Computed values

Calculations on HfZr₂Fe [#12] with r2SCAN yield a total magnetic moment per atom of 0.00 Bohr magnetons per atom.
With r2SCAN+U+rVV10, we obtain for KCuMnCl₆ [#5] a total magnetic moment per atom of 0.56 Bohr magnetons per atom.
With r2SCAN, we obtain for LaYZr₂ [#99] a total magnetic moment per atom of 0.00 Bohr magnetons per atom.
Calculations on Rb₂Li₂NpTe₄ [#12] with r2SCAN+rVV10 yield a total magnetic moment per atom of 0.00 Bohr magnetons per atom.
Calculations on KV6O11 [P21] with r2SCAN+U yield a total magnetic moment per atom of 0.50 Bohr magnetons per atom.
Calculations on Bi₂TiO₅ [#1] with r2SCAN yield a total magnetic moment per atom of 0.00 Bohr magnetons per atom.
With r2SCAN+rVV10, we obtain for TcClF₃ [#136] a total magnetic moment per atom of 0.00 Bohr magnetons per atom.
Calculations on Ir₂Ge₃ [#194] with r2SCAN yield a total magnetic moment per atom of 0.00 Bohr magnetons per atom.
Experimentally, GdF3 (Pnma) has a saturation moment per atom of 1.75 μB (powder, 2 K, VSM magnetometry). Calculations on gadolinium fluoride [#176] with HSEsol yield a total magnetic moment per atom of 1.75 Bohr magnetons per atom.
With HSE06, we obtain for MgGa2GeN4 [I-42m] a total magnetic moment per atom of 0.00 Bohr magnetons per atom.
Calculations on La₈Si₃Sb₃ [#5] with r2SCAN+rVV10 yield a total magnetic moment per atom of 0.00 Bohr magnetons per atom.
With r2SCAN, we obtain for YCo₂Si₂ [#12] (remark: the magnetic order is undecided) a total magnetic moment per atom of 0.00 Bohr magnetons per atom.